DFT results

With HSE06, we obtain for the F interstitial in 4H-silicon carbide (P6_3mc) (remark: shallow levels aren't counted) a highest stable charge of 1 e and a lowest stable charge of -1 e.
With HSE06 + spin-orbit coupling, we obtain for Au3P11 (Cm) a undoped carriers of each sign (600 K) of 1.4e+15 per cm³ and a undoped carriers of each sign (900 K) of 9.3e+16 per cm³.
With r²SCAN+U, we obtain for MnPdAsO6 (C2/c) a mean on site force constant (Mn) of 213 N/m, a mean on site force constant (Pd) of 681 N/m, a mean on site force constant (As) of 482 N/m and a mean on site force constant (O) of 251 N/m.
With r²SCAN+U, we obtain for a neutral O vacancy in Ti8O15 (P-1) (Wyckoff position 2i (0.43, 0.65, 0.52), O-rich limit) a change of net moment of 2 μB.
Calculations on Al4AsO3 (I4/mmm) with HISS yield a density of states within about 0.2 eV of the Fermi level of 0.227 states/eV per atom.
Calculations on Ta4WMo3 (Pmmm) with r²SCAN yield a states at Fermi level with spin-orbit coupling of 0.67 per eV per atom.
With r²SCAN, we obtain for V2Te2O9 (Fdd2) a calculated least direct gap with spin-orbit coupling of 2.53 eV. In experiments on V2Te2O9 (Fdd2), the optical gap is 2.0 eV (roughly, from the cutoff near 620 nm, at an unstated temperature, by optical transmission, on a single crystal).
With HSE06, we obtain for Cs3Nb2Cl9 (P6_3/mmc) a calculated least direct gap of 1.32 eV.
With SOGGA, we obtain for NiAgCu2 (P2/m) a formation energy of 0.1 eV per atom.
With r²SCAN with HSE06 band edges, we obtain for Zr on the Sr site in Sr6ZrO8 (Fm-3m) (growth conditions giving the lowest defect formation energy) (remark: further charges may be stable) a formation energy with Fermi level in mid gap of -1.55 eV.
Calculations on Zn3In2O6(001) surface (P2_1/m) (terminated by 3 O over 3 Zn, from the bulk band edges) with r²SCAN yield a surface electron affinity of 5.2 eV.
Calculations on Mg4TeSeS10 (P-1) (pressure: 2 GPa) with r²SCAN yield a density of states within about 0.4 eV of the Fermi level of 0.199 states/eV per atom.
Calculations on Ta9VO25 (I-4) with r²SCAN (remark: signs depend on the cell's orientation) yield a second-harmonic coefficient (d14) of -1.23 pm/V and a second-harmonic coefficient (d31) of -0.28 pm/V.
Calculations on KInO2 (R-3m) with r²SCAN with independent particles and HSE06's gap, at long wavelengths yield a long-wave birefringence by independent particles of 0.069 and a long-wave refractive index by independent particles of 1.86.
Calculations on Ta3W (R-3m) with r²SCAN yield a permittivity at 633 nm (ε1) of 0.60 and a permittivity at 633 nm (ε2) of 14.
Calculations on Hf3GeO8 (I-42m) with r²SCAN yield a largest acousto-optic figure of merit for longitudinal sound of 0.68 10⁻¹⁵ s³/kg, a largest Brillouin figure n⁷p²/ρv of 9.0 10⁻⁹ m² s/kg, a change of the mean refractive index with pressure of -0.16 10⁻³ per GPa and a largest stress-optic coefficient of 3.99 per TPa.